{"compound": "NiCrTeO6", "space_group": "P-31c", "method": "r²SCAN+U", "average volume per atom [Å³/atom]": 10.6}
{"compound": "rhombohedral MgLa2GeO6", "space_group": "R-3", "system": "under an applied pressure of 10 GPa", "method": "GGA-PBEsol", "average volume per atom [Å³/atom]": 11.0}
{"compound": "trigonal AlGa3AsSb3", "space_group": "P3m1", "method": "r²SCAN", "average volume per atom [Å³/atom]": 27.5}
{"compound": "KLaGe2O6", "space_group": "Imm2", "method": "BEEF-vdW", "average volume per atom [Å³/atom]": 11.6}
{"compound": "tetragonal Zr2FePt9", "space_group": "P4/mmm", "method": "r²SCAN", "average volume per atom [Å³/atom]": 15.7}
{"compound": "monoclinic NiVSe2", "space_group": "P21/c", "method": "r²SCAN+rVV10", "average volume per atom [Å³/atom]": 18.2}
{"compound": "cubic Cs2PbPdCl6", "space_group": "Fm-3m", "method": "r²SCAN+rVV10", "average volume per atom [Å³/atom]": 29.6}
{"compound": "MoSi2-type OsAl2", "method": "GGA-PBEsol", "average volume per atom [Å³/atom]": 13.8}
{"compound": "monoclinic KCrZrS4", "space_group": "Pm", "method": "r²SCAN", "average volume per atom [Å³/atom]": 24.4}
{"compound": "cubic LaIrGe", "space_group": "P213", "method": "PET-MAD-S 1.6 (machine-learned potential)", "average volume per atom [Å³/atom]": 23.0}
{"compound": "Gd2FeCrO6", "space_group": "P21/c", "method": "r²SCAN+U", "average volume per atom [Å³/atom]": 11.4}
{"compound": "cubic Li2AuSb", "space_group": "F-43m", "system": "[110] axis strained uniaxially by +0.75%", "measured": "unstrained Li2AuSb (F-43m): volume = 16.71 Å³/atom (diffraction)", "method": "GGA-PBEsol", "average volume per atom [Å³/atom]": 17.3}
{"compound": "Hg5Bi2", "space_group": "R-3m", "method": "r²SCAN+D4", "average volume per atom [Å³/atom]": 26.7}
{"compound": "orthorhombic Bi3B5O12", "space_group": "Pnma", "measured": "volume = 11.72 Å³/atom (diffraction)", "method": "r²SCAN+rVV10", "average volume per atom [Å³/atom]": 11.6}
{"compound": "calcite-type AlBO3", "space_group": "R-3c", "measured": "volume = 7.91 Å³/atom (diffraction)", "method": "r²SCAN+rVV10", "average volume per atom [Å³/atom]": 7.9}
{"compound": "Bi2Se3", "space_group": "C2/m", "system": "at 2 GPa", "measured": "Bi2Se3 (R-3m) at ambient pressure: volume = 28.38 Å³/atom (diffraction)", "method": "r²SCAN+D3(BJ)", "average volume per atom [Å³/atom]": 26.9}
{"compound": "monoclinic RuFeP4", "space_group": "P2/m", "method": "r²SCAN", "average volume per atom [Å³/atom]": 13.6}
{"compound": "tetragonal Mg4Bi2O", "space_group": "I4/mmm", "method": "DFT-LDA", "average volume per atom [Å³/atom]": 19.5}
{"compound": "hexagonal NaLaNiCuAs2", "space_group": "P-6m2", "system": "(0001)-plane biaxial strain: +1.6%", "method": "GGA-PBEsol", "average volume per atom [Å³/atom]": 20.1}
{"compound": "rhombohedral La8PTe4S3", "space_group": "R-3m", "method": "r²SCAN+rVV10", "average volume per atom [Å³/atom]": 29.6}
{"compound": "orthorhombic Sc3HfPt4", "space_group": "Pmmm", "method": "r²SCAN", "average volume per atom [Å³/atom]": 17.9}
{"compound": "RbPbP", "space_group": "P63mc", "method": "r²SCAN", "average volume per atom [Å³/atom]": 33.5}
{"compound": "antiperovskite Li3OI", "method": "GGA-PBEsol", "average volume per atom [Å³/atom]": 13.8}
{"compound": "Pb2HgSeS2", "space_group": "C2/c", "method": "MACE-MPA-0 (machine-learned potential)", "average volume per atom [Å³/atom]": 28.0}
{"compound": "orthorhombic Fe7Al3H2", "space_group": "Cmmm", "method": "r²SCAN", "average volume per atom [Å³/atom]": 10.6}
{"compound": "Sr2AlNbO6", "space_group": "Fm-3m", "system": "+1.5% uniaxial strain along [111]", "method": "r²SCAN+D3(BJ)+SOC", "average volume per atom [Å³/atom]": 11.8}
{"compound": "Ge2Te3", "space_group": "C2", "method": "r²SCAN", "average volume per atom [Å³/atom]": 36.0}
{"compound": "rhombohedral Sc2NaCuO4", "space_group": "R-3m", "system": "2/2 superlattice", "method": "SevenNet-l3i5 (machine-learned potential)", "average volume per atom [Å³/atom]": 13.8}
{"compound": "tetragonal Zr4FeGa", "space_group": "P4/mcc", "method": "r²SCAN", "average volume per atom [Å³/atom]": 19.7}
{"compound": "monoclinic NaRh2NbO6", "space_group": "C2/m", "method": "r²SCAN", "average volume per atom [Å³/atom]": 13.4}
{"compound": "rhombohedral Ba4Mo2ReO12", "space_group": "R-3m", "method": "r²SCAN+U", "average volume per atom [Å³/atom]": 14.4}
{"compound": "monoclinic Sc7Ru3", "space_group": "C2/m", "method": "r²SCAN", "average volume per atom [Å³/atom]": 19.3}